crystal	space group	system	method	result	experimental value
Pm-3m SrTiO3(110) on I4mm Pb2ZrTiO6(110) [perovskite (100)]	-	-	r²SCAN+rVV10 with HSE06 band edges	valence-band offset (SrTiO3 minus Pb2ZrTiO6) -1.72 eV	-
CdZrZnSn	No. 47	-	r²SCAN+D3(BJ)-ATM	density of electronic states g(E) within roughly 0.2 eV on either side of the Fermi level 0.311 states/eV per atom; mean Fermi speed 7.276 10⁵ m/s	-
Ba2Pd4GeAs3	P-4m2	-	r2SCAN	Ba 5d PDOS at EF (states/eV/Ba atom) 0.45; Pd 4d PDOS at EF (states/eV/Pd atom) 0.43; Ge 4s PDOS at EF (states/eV/Ge atom) 0.10; Ge 4p PDOS at EF (states/eV/Ge atom) 0.45; As 4s PDOS at EF (states/eV/As atom) 0.043; As 4p PDOS at EF (states/eV/As atom) 0.66	-
MgPt2Zn	No. 139	-	r2SCAN	absorptive part of the interband relative permittivity at 3 eV 10; absorptive part of the interband relative permittivity at 5 eV 6.3	-
Bi2In2O7	No. 227	-	r2SCAN	misfit strain for the best symmetry-preserving match to cubic LaAlO3(001) 0.50 %; minimum matching area on cubic LaAlO3(001) (misfit ≤ 2%) 57 Å²; epitaxial strain on cubic LaAlO3(001) (best simple lattice match that preserves symmetry) 0.50 %; film strain for the best simple epitaxial match to the (001) surface of cubic LaAlO3 0.5 %	-
Na2AlH5	No. 123	+3.6% biaxial strain in the (110) plane, other dimensions held	r²SCAN+rVV10	effective mass of electrons 0.45 m_e	-
AgI2Cl4	No. 44	-	r2SCAN	Curie point 22 K; mean-field transition temperature TMF 117 K; Weiss constant θ 115 K	-
BaSr4La	No. 38	-	PBEsol	mean atomic volume 48.5 A^3/atom	-
InGaN2	P-4m2	at 5 GPa	GLLB-SC	calculated lowest direct bandgap 1.186 eV	In0.5Ga0.5N (alloy, wurtzite, P63mc): band gap = 1.75 eV (film, 295 K, optical absorption)
rhombohedral CrI3	-	-	r²SCAN+U+rVV10	formation energy -0.57 eV atom⁻¹	formation enthalpy = -205 kJ/mol (trigonal)
Ta6CrFe5	No. 65	-	r2SCAN	ρλ along the worst axis 15.6 ×10⁻¹⁶ Ω m²; transport spin polarization 20 %	-
AgZnAsO4	No. 82	-0.75% biaxial strain in the (001) plane	HSE06+BSE	binding energy Eb of the lowest-energy direct exciton 0.610 eV; optical gap (lowest bright exciton) 2.674 eV; n at 589 nm including e–h interaction 1.946	-
InGeTe3	No. 162	-	rev-vdW-DF2	formation energy -0.16 eV atom⁻¹	-
Th3BSe2	No. 12	-	r²SCAN+rVV10	absorptive part of the interband relative permittivity at 3 eV 7.1; absorptive part of the interband relative permittivity at 5 eV 8.6	-
KInTe2	No. 140	-	r²SCAN+rVV10	mean net atomic charge of K from Bader analysis 0.80 e; mean net atomic charge of In from Bader analysis 0.83 e; mean net atomic charge of Te from Bader analysis -0.81 e	-
Cd3HgZn2TeSe5	No. 8	-	PET-OMat-S (machine-learned potential)	mean atomic volume 28.9 A^3/atom	-
PoSe2	C2/m	-	HSE06+D3	mean atomic volume 27.1 A^3/atom	-
NbFe4Al	No. 216	-	r2SCAN	unscreened Drude plasma frequency ħω_p 3.19 eV; ħω of the lowest plasmon 19.11 eV; total solar absorptance of an opaque surface 40 %; T_lum (film thickness 10 nm) 18 %; average interband contribution to Im(ε) in the 800–2500 nm range 46	-
Hf4Ni3Cu	No. 25	-	r2SCAN	EFG Vzz (Cu) 6.06 ×10²¹ V/m²; EFG asymmetry parameter η at the Cu site 0.09; Cu quadrupolar coupling magnitude 32.2 MHz; highest nuclear quadrupole resonance frequency of copper 16.1 MHz	-
Cd4GeS6	Cc	-	strained cells' stresses (r²SCAN)	longitudinal modulus used as AMSET input 65 GPa	-
Al2CO	No. 166	+1% biaxial strain in the (11-20) plane	PBEsol	lowest Γ-point phonon frequency excluding acoustic modes (imaginary reported as negative) 143.6 1/cm	-
Na2MoBr6	R-3	-1.5% uniaxial strain along [11-20]	rVV10	magnetic moment per atom 0.22 μ_B/atom	-
Sr2CrSnO6	P4/mmm	-	r²SCAN+U	formation energy -2.55 eV atom⁻¹	-
Na3LaSc2Te6	No. 12	-	r²SCAN+rVV10	EFG Vzz (La) 1.91 ×10²¹ V/m²; EFG asymmetry parameter η at the La site 0.10; La quadrupolar coupling magnitude 9.54 MHz; highest nuclear quadrupole resonance frequency of lanthanum 2.04 MHz; EFG Vzz (Sc) -0.26 ×10²¹ V/m²; EFG asymmetry parameter η at the Sc site 0.09	-